Computed values

- AuCu5 in Pmmn: r2SCAN lattice parameter a 3.631 Å, unit cell dimension b 7.887 Å, unit-cell parameter c 5.265 Å, mass density 11.34 g cm⁻³, average nearest-neighbour interatomic distance 2.543 Å, smallest first-neighbour distance of gold 2.617 Å
- F2Ge2MnTe2 in P-4m2: r2SCAN splitting between the top valence band and the next same-spin band 0.40 eV
- TbCrO4 in I41/a: HSE06 (remark: 4f levels left out) calculated bandgap energy 2.1 eV
- Cl3Cr in R-3c: rSCAN magnetic moment per atom 0.0 μ_B/atom; vs lab value: Cl3Cr (R-3): saturation moment per atom 0.72 μB (in a saturating field, magnetometry)
- O8V3Zn in Cm: r2SCAN+U ⟨q_Bader⟩(Zn) 1.44 e, ⟨q_Bader⟩(V) 2.33 e, ⟨q_Bader⟩(O) -1.05 e
- Li3S3Tm in R-3: HSE06 κ_ph(300 K) along a from HSE06 Boltzmann transport calculations 3.89 W m-1 K-1, lattice thermal conductivity along the b axis at 300 K from the Boltzmann transport equation with HSE06 3.89 W m-1 K-1, lattice thermal conductivity along the c axis at 300 K (BTE, HSE06) 3.45 W m-1 K-1, cutoff MFP giving half of the total lattice thermal conductivity at 300 K by the BTE with the HSE06 hybrid functional 61.8 nm, mean phonon thermal conductivity κ_ph at 300 K for isotopically pure material (Boltzmann transport, HSE06) 3.77 W m-1 K-1, four-phonon scattering rate normalized to the total rate for heat-carrying phonons at 300 K (BTE at the HSE06 level) 4.0 %
- Pd4GeSe8 in R-3m: r2SCAN density of states at the Fermi level 0.42 per eV per atom
- Cu4Ga4Ti3 in Immm: r2SCAN per-atom electron population of the occupied Ga(4p) states 2.7, occupied Ga 4p band centre relative to E_F -3.38 eV
- AgAuCr2Se4 in P-6m2: r2SCAN and PBEsol+U largest longitudinal component of the piezoelectric stress tensor in any direction 0.03 C/m2, maximum longitudinal piezoelectric strain coefficient 0.6 pC/N, highest piezoelectric d constant for shear deformation 1.1 pC/N, absolute value of the hydrostatic piezoelectric charge coefficient 0.0 pC/N, highest longitudinal piezoelectric coefficient g 4.9 mV m/N, maximum thickness-mode electromechanical coupling coefficient k_t² 0.0 %
- NiTaTe2 in P21/c: r2SCAN+rVV10 density of states at the Fermi level 0.40 per eV per atom
- GaIr2Y2 in C2/c: r2SCAN per-atom electron population of the occupied Y(4d) states 2.0, occupied Y 4d band centre relative to E_F -2.81 eV, per-atom electron population of the occupied Ir(5d) states 8.1, occupied Ir 5d band centre relative to E_F -2.86 eV, per-atom electron population of the occupied Ga(4s) states 1.2, occupied Ga 4s band centre relative to E_F -7.13 eV
- Yb5Au3 in I4/mcm: r2SCAN hyperbolic window width 0.00 eV, absorptive part ε_2 of the interband dielectric function averaged from 800 to 2500 nm 45
- Mg5ZnS2Te4 in P3m1, +2.4% biaxial strain in the (0001) plane: PBEsol minimum optical phonon frequency ω_min at the Γ point (imaginary modes negative) 23.68 cm^-1
- CaF2-type FeSi2, -0.5% equibiaxial strain in (111): MACE-MPA-0 (machine-learned potential) average volume per atom 13 A^3/atom; vs lab value: unstrained FeSi2 (P4/mmm): volume 12.88 Å³/atom (diffraction)
- AgAu5Cu6 in Cmmm: r2SCAN density of states at the Fermi level with spin-orbit coupling 0.30 per eV per atom
- Cu2BeSiSe4 in I-42m: r2SCAN (remark: signs depend on the cell's orientation) piezoelectric strain tensor component d14 -3.3 pC/N, piezoelectric strain tensor component d36 -0.8 pC/N
- Ir2Mg3PdY3 in P-62m: r2SCAN ε′(633 nm) -5.9, imaginary part of the dielectric function at 633 nm 19
- Nb3Ir/H-terminated diamond(001) interface: r2SCAN areal energy density of the interface 2.88 J/m2
- C12Cl8N4S2 in C2/m, 1 GPa: HISS calculated lowest direct bandgap 1.476 eV
- Zr2TeS3 in C2/m: r2SCAN+rVV10 shear modulus μ 19.9 GPa, Young's modulus 48.6 GPa, Poisson's ratio ν 0.22, mass density 4.41 g cm⁻³, bulk modulus B 20.8 GPa, universal elastic anisotropy index 5.7
- Fe4Ni in Fmmm: r2SCAN mass density 8.15 g cm⁻³, E_compound − E_competing phases 37 meV/atom, cohesive energy 4.68 eV per atom, density of states at the Fermi level 0.78 per eV per atom
- Bi7IrK8Mg8 in P4mm: HSE06 calculated bandgap energy 0.8 eV
- BaCaTe2 in R-3m: r2SCAN+rVV10 and r2SCAN average LO phonon energy 22 meV
- hcp Al, -1.6% [0001] uniaxial strain: HISS (remark: doubtful: the k-mesh, or the interpolation on it, may be too coarse) electronic density of states near the Fermi level (within about 0.2 eV) 0.347 states/eV per atom
- AuCuHf in P4/nmm: r2SCAN E_form -0.3 eV per atom
- Mn2Ni3Pt3 in Pmmm: r2SCAN mean Bader basin volume V_Bader of Mn 9.8 Å^3, mean Bader basin volume V_Bader of Ni 11.1 Å^3, mean Bader basin volume V_Bader of Pt 17.6 Å^3
- Bi3PSe3 in P21/m: r2SCAN+rVV10 ⟨q_Bader⟩(Bi) 1.04 e, ⟨q_Bader⟩(P) -0.89 e, ⟨q_Bader⟩(Se) -0.74 e
- C2FeNb in R-3m: r2SCAN bulk elastic modulus 292 GPa
- ZrNb2Si3Ge3 in C2: r2SCAN E_form -0.4 eV per atom
- Au2Ca3Si3 in Cmcm: r2SCAN absorption cross section per unit volume of a small sphere in water from 400 to 700 nm 18 μm²/μm³, absorption cross section per unit volume of a small sphere in water from 700 to 1350 nm 7.5 μm²/μm³
- As4Ca2Rh3Zn in P-4m2: r2SCAN calculated bandgap energy 0.0 eV
- BaMn2O3 in Immm: r2SCAN+U V_zz(Ba) 5.51 ×10²¹ V/m², Ba-site field-gradient asymmetry parameter 0.28, magnitude of the Ba quadrupole coupling constant 31.4 MHz, highest nuclear quadrupole resonance frequency of barium 15.9 MHz, V_zz(Mn) 2.36 ×10²¹ V/m², Mn-site field-gradient asymmetry parameter 0.36